Calculated properties

DFT (r2SCAN) predicts that KHg₂InF₈ (space group #2) has a ΔE_hull of 47 meV per atom, an atomisation energy per atom of 3.16 eV per atom, a density ρ of 6.54 g/cm³ and a ΔEf with SOC of -2.219 eV per atom. r2SCAN with spin–orbit coupling predicts that holes in CuInSeS (space group #24) (remark: The undoped crystal's own electrons and holes change the coefficient by 10 μV/K or more up to 10¹⁸ per cm³ at 300 K, up to 10¹⁹ at 600 K and up to 10²⁰ at 900 K, and the second set's often at heavier doping and lower temperature too. Those values, of which some even have their sign reversed, hang on the gap, and on giving electrons and holes the same relaxation time. r2SCAN usually makes a gap too narrow. HSE06 gives these bands a gap of 0.97 eV) has a S (900 K, doping 1e+18 cm⁻³) of -89 μV K⁻¹, a S (900 K, doping 1e+19 cm⁻³) of -16 μV K⁻¹, a S (900 K, doping 1e+20 cm⁻³) of 301 μV K⁻¹ and a S (900 K, doping 1e+21 cm⁻³) of 168 μV K⁻¹. r2SCAN+rVV10 predicts that C12H14CdN4O6 (space group P-1) has a ΔE_hull of 175 meV per atom, an atomisation energy per atom of 4.82 eV per atom and a density ρ of 1.99 g/cm³. r2SCAN0 predicts that KF (space group Fm-3m) has a magnetization M of 0.0 μB per atom. DFT (r2SCAN) gives Ba₂Pd₄Ga₃Ge (space group #115) a per-atom electron population of the occupied Ga(4p) states of 2.2, a barycentre of the filled part of the Ga 4p band referenced to the Fermi energy of -2.55 eV, a per-atom electron population of the occupied Ge(4s) states of 1.6, a barycentre of the filled part of the Ge 4s band referenced to the Fermi energy of -8.24 eV, a per-atom electron population of the occupied Ge(4p) states of 2.9 and a barycentre of the filled part of the Ge 4p band referenced to the Fermi energy of -2.66 eV. r2SCAN+rVV10 gives La4Sb2AsTe (space group P2/m) an interband contribution to ε2 at 0.5 eV of 2.5, an interband contribution to ε2 at 0.75 eV of 0.57, an interband contribution to ε2 at 1 eV of 0.41, an interband contribution to ε2 at 1.25 eV of 1.7, an interband contribution to ε2 at 1.5 eV of 4.8 and an interband contribution to ε2 at 2 eV of 7.6. hybrid DFT (HSE06) predicts that Sc₄As₃Te (space group #65) has a D(E) averaged from about 0.2 eV below to about 0.2 eV above EF of 0.225 states/eV per atom. DFT (r2SCAN) gives Ca3Si2O7 (space group Ima2) an average on-site IFC (Ca) of 139 N/m, an average on-site IFC (Si) of 741 N/m and an average on-site IFC (O) of 284 N/m. hybrid DFT (HSE06) predicts that NiAs-type IrSn (space group #194) (+0.5% (112̄0) biaxial strain) has a calculated electronic band gap of 0.0 eV. r2SCAN with HSE06 band edges gives a Si self-interstitial (Siᵢ) in SrSiN₂ (space group #14) (remark: further charges may be stable) a (4+/2+) charge transition level above the VBM of 0.69 eV, a (4+/2+) charge transition level below the CBM of 3.38 eV, a (2+/1+) charge transition level above the VBM of 1.94 eV, a (2+/1+) charge transition level below the CBM of 2.13 eV, a (1+/0) charge transition level above the VBM of 2.54 eV and a (1+/0) charge transition level below the CBM of 1.53 eV. r2SCAN and r2SCAN+rVV10 predicts that alpha-zinc dichloride (remark: signs depend on the cell's orientation) has an ionic part of the EO coefficient r63 of -2.35 pm/V and an ionic part of the EO coefficient r41 of -1.50 pm/V. r2SCAN+rVV10 predicts that Ge₃C₃Sb₂ (space group #2) has a density ρ of 4.96 g/cm³, an energy relative to the most stable decomposition products of 51 meV per atom, an atomisation energy per atom of 5.06 eV per atom and a total DOS at the Fermi energy of 0.04 per eV per atom. PBEsol+DMFT gives Pd3Al (space group Pm-3m) a largest long-lived d-shell local moment in the paramagnetic state of 0.042 Bohr magnetons, a largest instantaneous d-shell magnetic moment of 0.698 Bohr magnetons and a QP mass enhancement of 1.069. r2SCAN+U gives K₂PuO₃ (space group #12) a nearest-neighbour bond length d(Pu–O) of 2.27 Å and a nearest-neighbour bond length d(K–O) of 2.60 Å. DFT (LDA) predicts that delafossite cuprous aluminate (space group #166) (+3% (101̄0) biaxial strain) has a frequency of the lowest Γ-point optical mode (negative values denote imaginary frequencies) of 162.2 cm^-1, an average high-frequency dielectric constant of 5.706 and an orientationally averaged refractive index in the long-wavelength limit of 2.389. When unstrained CuAlO2 (R-3m) is measured, the electronic permittivity is 3.6 (single crystal, along c, refractive index from interference fringes). DFT (r2SCAN) predicts that W₅Ge₃ (space group #140) has a √⟨u²⟩ per Cartesian component for W at 0 K of 0.029 Å and a √⟨u²⟩ per Cartesian component for Ge at 0 K of 0.036 Å.